First-principles data

r²SCAN predicts that O4RuTa (Cmmm, orthorhombic) has a volume of 11 Å³ per atom.

r²SCAN gives BiNi2O6Sn (R3, rhombohedral) a volume of 12 Å³ per atom.

PET-OMAD-S (machine-learned potential) gives Co3NiSi8 (Cmmm, orthorhombic) a volume of 13 Å³ per atom.

HSEsol predicts that Ba2PtIrSb2 (P-6m2) has a volume of 28 Å³ per atom.

r²SCAN predicts that ordered ZnSn0.5Ge0.5P2 (I-4, tetragonal) has a volume of 21 Å³ per atom.

vdW-DF-cx predicts that B2 AuY (Pm-3m, cubic) has a volume of 22 Å³ per atom. As measured, it has a volume of 22.54 Å³/atom (diffraction).

SevenNet-0 (machine-learned potential) predicts that PdPtRu2 (P4/mmm, tetragonal) has a volume of 15 Å³ per atom.

rVV10 gives CdO4Sn3 (I4mm, tetragonal) (at 2 GPa) a volume of 17 Å³ per atom.

r2SCAN+U gives LiPuCl5 (C2/c) a volume of 31 Å³ per atom.

MACE-MPA-0 (machine-learned potential) predicts that Sn4Pb2STe5 (P3m1) (+3% uniaxial strain along [11-20]) has a volume of 33 Å³ per atom.

HSE06 predicts that AlPt3Zn2 (Cmmm, orthorhombic) has a volume of 14 Å³ per atom.

PET-OMat-S (machine-learned potential) predicts that Cu2SiSe3 (Cmc21) has a volume of 21 Å³ per atom.

PBEsol predicts that ordered KCaI2.5Br0.5 (Amm2, orthorhombic) has a volume of 38 Å³ per atom.

HSE06+D3 predicts that Ne (Fm-3m) (remark: doubtful: two programs disagree under rVV10) has a volume of 19 Å³ per atom.

r²SCAN gives IrPrPt (Imma, orthorhombic) a volume of 19 Å³ per atom.

r²SCAN predicts that Ca2Au14In5 (R3) has a volume of 20 Å³ per atom.

HSE06 gives BrClCsInO3Te (P2_1/c, monoclinic) a volume of 31 Å³ per atom.

r²SCAN predicts that HfNb2WO10 (P4mm) has a volume of 14 Å³ per atom.

PBE0 gives CuRbS3Zr (Cmcm, orthorhombic) a volume of 23 Å³ per atom.

PBEsol predicts that LiMgSc8Cu2Zn4 (P2/m) has a volume of 18 Å³ per atom.

r²SCAN predicts that BiF4Tl (P2_1/m, monoclinic) has a volume of 16 Å³ per atom.

r2SCAN+U predicts that Na3MnGa3O8 (R-3m) has a volume of 11 Å³ per atom.

r²SCAN gives Be2MgPt2 (P4/mbm, tetragonal) a volume of 12 Å³ per atom.

r2SCAN+U gives Ca2O8V3 (C2/m, monoclinic) a volume of 12 Å³ per atom.

r²SCAN gives CaF2Se4Sn2 (C2/m, monoclinic) a volume of 27 Å³ per atom.

HSE06 gives RuIn2 (Fddd) (at 3 GPa) a volume of 18 Å³ per atom.

r2SCAN+U gives MgMnGeO4 (Imma) a volume of 11 Å³ per atom.

PBEsol predicts that Ba2NaO (Cmme, orthorhombic) has a volume of 42 Å³ per atom.

r2SCAN+rVV10 gives CsCoTiSe3 (P21/m) a volume of 25 Å³ per atom.

r²SCAN predicts that ordered K0.5Li0.5BeF3 (C2/c, monoclinic) has a volume of 11 Å³ per atom.

MACE-MPA-0 (machine-learned potential) predicts that ordered AuIn0.5Ga0.5S2 (I-4, tetragonal) has a volume of 23 Å³ per atom.

TM predicts that ordered Ga0.25Al0.75N (R-3m, rhombohedral) (-3% biaxial strain in the (0001) plane) has a volume of 8 Å³ per atom.